Calculated properties

formula & space group & case & theory & remark & result & experimental value \\
\hline
PtIrGe & F$\bar{4}$3m & - & r²SCAN & - & volumetric mass density 15.89 g/cm³; avg. NN distance r$_{NN}$ 2.499 angstrom; lattice parameter along the a axis 5.772 angstrom; mean distance between the iridium site and the 4 closest atoms 2.499 angstrom & - \\
ordered In$_{0.5}$Ga$_{0.5}$S & C2/c & - & r2SCAN+rVV10 & - & valence-band hole effective mass at an angle of 15° to the reciprocal axis a* 0.45 mₑ; hole effective mass along the b axis 0.47 mₑ; hole effective mass m$_{h}$* at 15° from [001] 0.98 mₑ & - \\
GaZn$_{4}$Ag$_{5}$ & P4/mmm & - & r²SCAN & - & ε$_{2}$^inter(3 eV) 9.2; ε$_{2}$^inter(5 eV) 3.0 & - \\
Al$_{3}$InAu$_{4}$Ca$_{2}$ & P$\bar{4}$m2 & - & r²SCAN & - & volume-specific absorption cross-section σ$_{abs}$/V of a small sphere in H₂O (400–700 nm) 25 μm²/μm³; volume-specific absorption cross-section σ$_{abs}$/V of a small sphere in H₂O (700–1350 nm) 4.3 μm²/μm³ & - \\
ordered NiGe$_{0.5}$Si$_{0.5}$(010) surface & Pmc2$_{1}$ & slab thickness = 5.6 Å & MACE-MPA-0 (machine-learned potential) & - & surface energy γ 1.8 J m-2 & - \\
amorphous Ge22As20Se29Te29 & - & - & r2SCAN with HSE06's shift & a learned potential made the glass & refractive index (1550 nm) 3.341 & - \\
full-Heusler SnZrCo$_{2}$ & - & - & r²SCAN & - & maximum on-site magnetic moment 1.25 μ_B; magnetization 0.38 T; absolute spin polarisation at the Fermi level 100 %; E(lowest non-FM order) − E(FM) 119 meV per magnetic atom & saturation moment per atom 0.41 μB \\
TiHf$_{2}$Te$_{6}$ & R$\bar{3}$ & atomically thin sheet, 1 monolayer & r2SCAN+D3(BJ) & - & calculated VBM–CBM gap 0.0 eV & - \\